First-principles data

Within HSE06, SrEuMgWO₆ (F4̄3m) is found to have a computed energy band gap of 1.6 eV.
Within r2SCAN+rVV10, amorphous Zr50Ti30Pb20 oxide (remark: a learned potential made the glass) is found to have a high-frequency dielectric constant ε∞ of 4.84 and a static permittivity εs of 26.0.
Nb₂W₃Mo₆ (C2/m) was studied in r2SCAN, where its total DOS at the Fermi energy calculated with SOC equals 0.47 per eV per atom.
Within PBEsol, Ni2In-type Fe₂Ge is found to have a computed energy band gap of 0.0 eV.
NaAsSe2 (Pbca) was studied in vdW-DF-cx, where its computed energy band gap equals 1.0 eV. Experiment gives NaAsSe2 (gamma, monoclinic Pc) a band gap of 1.87 eV (powder, 300 K, diffuse reflectance).
Within r2SCAN+D3(BJ), HfTiS4 (P-3m1) (+3.6% biaxial strain in the (0001) plane, other dimensions held) is found to have a computed energy band gap of 0.6 eV.
ordered NbW₀.₇₅Mo₀.₂₅ (Pmmm) was studied in r2SCAN, where its formation energy equals -0.1 eV/atom.
amorphous iron-hafnium-boron (80 at.% Fe, 8 at.% Hf and 12 at.% B) was studied in r2SCAN (remark: a learned potential made the glass), where its mass density (ρ) equals 8.411 g/cm³ and its formation energy per atom equals 0.046 eV/atom.
Within r2SCAN+U, KSr₂NpO₅ (Immm) is found to have an energy above hull (E_hull) of 55 meV per atom and a calculated density of 5.52 g/cm³.
Y5RhPt2 (Pbam) was studied in r2SCAN, where its total DOS at the Fermi energy calculated with SOC equals 0.76 per eV per atom and its cohesive energy with SOC equals 5.42 eV/atom.
Within r2SCAN+rVV10, C2H10ClN2O2P (P21) is found to have an electron effective mass me* at 7° to [101̄] of 0.74 mₑ, a b-axis electron effective mass of 2.6 mₑ and an electron effective mass me* at 21° to [101] of 5.0 mₑ.
Within r2SCAN, NbSiP (P4/nmm) is found to have a closest Si–Si contact distance of 2.42 Å and a dNN(Nb–P) of 2.62 Å.
Within r2SCAN, Ba₃SbO₆ (R3̄) is found to have an average spin moment ms per O site including the moments it induces of 0.17 μB.
MgZnZrO4 (Imma) (at 300 K) was studied in r2SCAN, where its lattice thermal conductivity along the a axis within a single 100 nm grain equals 5.5 W m-1 K-1, its b-axis κph within one 100 nm crystallite equals 7.1 W m-1 K-1 and its lattice thermal conductivity along the c axis within a single 100 nm grain equals 4.6 W m-1 K-1.
Within r2SCAN+D3(BJ), InBi (P4/nmm) (-3.6% biaxial strain in the (100) plane, other dimensions held) is found to have a computed energy band gap of 0.0 eV.
KPaWO₆ (Imma) was studied in HSE06, where its computed energy band gap equals 3.5 eV.
Cr₂Mn₂Fe₂GeSi (P4̄m2) was studied in r2SCAN, where its on-site magnetic moment m_Mn equals 3.32 μB and its on-site magnetic moment m_Fe equals 2.61 μB.
Within HSE06, YRhBi2 (P4/nmm) is found to have a largest absolute integrated magnetization in any Rh atomic sphere of 0.59 μB.
Within PBEsol, BaSrBiAsO₆ (R3) is found to have a minimum optical phonon frequency ω_min at the Γ point (imaginary modes negative) of 54.58 1/cm, a relative permittivity εr (electronic contribution, averaged over directions) of 5.674, a static refractive index n(0) averaged over directions of 2.382 and a linear birefringence (e-ray index minus o-ray index) of -0.073.
SrNiPuO₆ (C2/c) was studied in r2SCAN+U, where its energy above hull (E_hull) equals 124 meV per atom and its calculated density equals 6.31 g/cm³.
calcite-type AlBO₃ was studied in r2SCAN, where its energy of the self-trapped hole level above the valence band maximum equals 1.91 eV and its self-trapping energy EST of a hole equals 0.622 eV.
Within r2SCAN+rVV10, Ba₃InBi₃ (Cmce) is found to have an energy above hull (E_hull) of 5 meV per atom, an E_coh of 3.42 eV/atom, a calculated density of 6.53 g/cm³ and an E_form (SOC) of -0.985 eV/atom.
The (122) surface of HgZn2GaAsSe3 (Pmm2) was studied in r2SCAN+rVV10, where its surface energy γ equals 0.6 J/m².
Within r2SCAN, Mg₂MnN₂ (C2/m) (at 300 K) is found to have a lattice thermal conductivity κL of 14 W m-1 K-1, a phonon thermal conductivity of the isotopically pure crystal of 14 W m-1 K-1, a phonon thermal conductivity κph in grains of size 100 nm of 7.7 W m-1 K-1, a lattice component of thermal diffusivity of 5.2 mm²/s, a volumetric specific heat at constant volume of 2.67 MJ/(m³ K) and a heat-capacity-weighted anharmonic phonon linewidth as a percentage of frequency of 1.3.